According to r²SCAN, AgEuCaSi3 [Fmmm] has a magnetic moment of 0.00 μB/atom.

At the r2SCAN shifted to the HSE06 gap+SOC level, CsTlAg2Cl4 [I222] shows a refractive index in the long-wavelength limit of 1.90, a high-frequency relative permittivity of 3.62, a refractive index at 589 nm of 1.96, an optical anisotropy Δn in the long-wavelength limit of 0.060, a birefringence Δn at 589 nm of 0.060 and an Abbe value of 22.

According to r2SCAN+rVV10 shifted to the HSE06 gap, PuSrO2I [P21/m] has a refractive index in the long-wavelength limit of 1.97, a high-frequency relative permittivity of 3.88, a refractive index at 589 nm of 2.03, an optical anisotropy Δn in the long-wavelength limit of 0.056, a birefringence Δn at 589 nm of 0.090 and an Abbe value of 17.

At the r²SCAN level, Y6P5Br [C2/m] shows a NN Y–P separation of 2.70 Å and a NN Y–Br separation of 3.01 Å.

According to r²SCAN, KLu(SeO4)2 [R-3] has an E(VB) − E(VB−1) of 0.00 eV.

At the SevenNet-0 (machine-learned potential) level, karelianite (V2O3) (+0.8% uniaxial strain parallel to [0001]) shows an average volume per atom of 10.8 Å^3/atom. Measurements on unstrained V2O3 (R-3c) find a volume of 9.91 Å³/atom (diffraction).

According to r²SCAN, La3FeSn [Pm-3m] has a PDOS(EF) of lanthanum 5d orbitals per eV per atom of La of 0.41, a PDOS(EF) of lanthanum 4f orbitals per eV per atom of La of 0.066, a PDOS(EF) of iron 3d orbitals per eV per atom of Fe of 0.44, a PDOS(EF) of tin 5s orbitals per eV per atom of Sn of 0.004 and a PDOS(EF) of tin 5p orbitals per eV per atom of Sn of 0.14.

According to r²SCAN, Ga5PtTi6 [Immm] has a product of resistivity and electron mean free path along the least favourable axis of 28.4 ×10⁻¹⁶ Ω m².

According to r²SCAN, RhCoTiSi [Cmmm] (external pressure of 10 GPa) has a computed Eg of 0.00 eV.

According to HSE06+SOC, holes in SrTeO4 [Pbcn] has a Seebeck coefficient at 300 K and a carrier concentration of 1e+18 cm⁻³ of 718 μV/K, a Seebeck coefficient at 300 K and a carrier concentration of 1e+19 cm⁻³ of 520 μV/K, a Seebeck coefficient at 300 K and a carrier concentration of 1e+20 cm⁻³ of 324 μV/K and a Seebeck coefficient at 300 K and a carrier concentration of 1e+21 cm⁻³ of 151 μV/K.

At the AM05 level, Ga3PtLa [I4mm] shows an average volume per atom of 19.6 Å^3/atom.

At the r²SCAN level, SnRhTi [P-62m] shows a magnetic moment of 0.11 μB/atom.

According to r²SCAN, PdSc [Pnma] has a C11 of 112 GPa, a C12 of 90.6 GPa, a C13 of 86.7 GPa, a C22 of 172 GPa, a C23 of 102 GPa and a C33 of 159 GPa.

At the r²SCAN level, ThNiSi [I41md] shows a number of 3p electrons per silicon atom in filled states of 3.0 and a centroid of the occupied Si 3p PDOS (EF = 0) of -2.59 eV.

According to r²SCAN, Sr2Ni4ZnAs3 [P-4m2] has a formation energy of -0.63 eV atom⁻¹.

At the r²SCAN level, La5YSn3 [P63/mcm] shows a number of 5s electrons per tin atom in filled states of 1.3, a centroid of the occupied Sn 5s PDOS (EF = 0) of -7.11 eV, a number of 5p electrons per tin atom in filled states of 2.9 and a centroid of the occupied Sn 5p PDOS (EF = 0) of -1.85 eV.